Simulation summary

r²SCAN gives Sn on the In site (site 1 of 3) in ordered In1.5Al0.5S3 [R3, No. 146] (sublattice concentration 1/9) a cell parameter a of 6.479 Å, a c lattice constant of 17.43 Å, an average distance from the dopant site to its 6 nearest neighbors of 2.697 Å and a volume change per atom of 0.948 %.

LDA predicts that TiCu [P4/mmm] (on the lattice of TiGa) has a density of states within about 0.2 eV of the Fermi energy of 1.310 states/eV per atom, a ⟨vF⟩ of 3.591 10⁵ m/s, a maximum local spin moment of 0.000 μ_B, an intraband plasma frequency ωp (isotropic average) of 6.151 eV, a basal-plane Drude plasma energy ħω_p of 6.500 eV and a free-carrier plasma energy in the c direction of 5.385 eV.

r2SCAN+rVV10 predicts that TaCoSi [Pnma, No. 62] has a Ta EFG Vzz of -13.39 10²¹ V/m², a tantalum quadrupole asymmetry parameter of 0.51, a max. ν_NQR(¹⁸¹Ta) of 213.96 MHz and a ¹⁸¹Ta quadrupole coupling constant of 1025.99 MHz.

LDA predicts that a sheet of alpha-MoO3 [Pnma] (1 layer) has a cleavage energy Ecl of 0.41 J/m^2.

r²SCAN predicts that Th2UAl4 [Immm, No. 71] has a ΔHf of -0.24 eV per atom.

GGA-PBEsol gives a (10-10) slab of δ′-NbN (d_slab = 7.7 Å) a mean nearest-neighbour (NN) spacing of 2.138 Å, an extent of the slab's atomic coordinates along the surface normal of 6.406 Å and a shortest interatomic distance of 2.111 Å.

isotropic Eliashberg theory in PBEsol predicts that Ni2PtSi [I4/mcm, No. 140] has a superconducting transition temperature from isotropic Eliashberg theory of 0.0 K.

In the lab, Cs2CeCl6 (P-3m1) shows a volume of 32.48 Å³/atom (diffraction). r2SCAN+rVV10 predicts that Cs2CeCl6 [Fm-3m, No. 225] has an atomic volume of 32.1 Å³ per atom.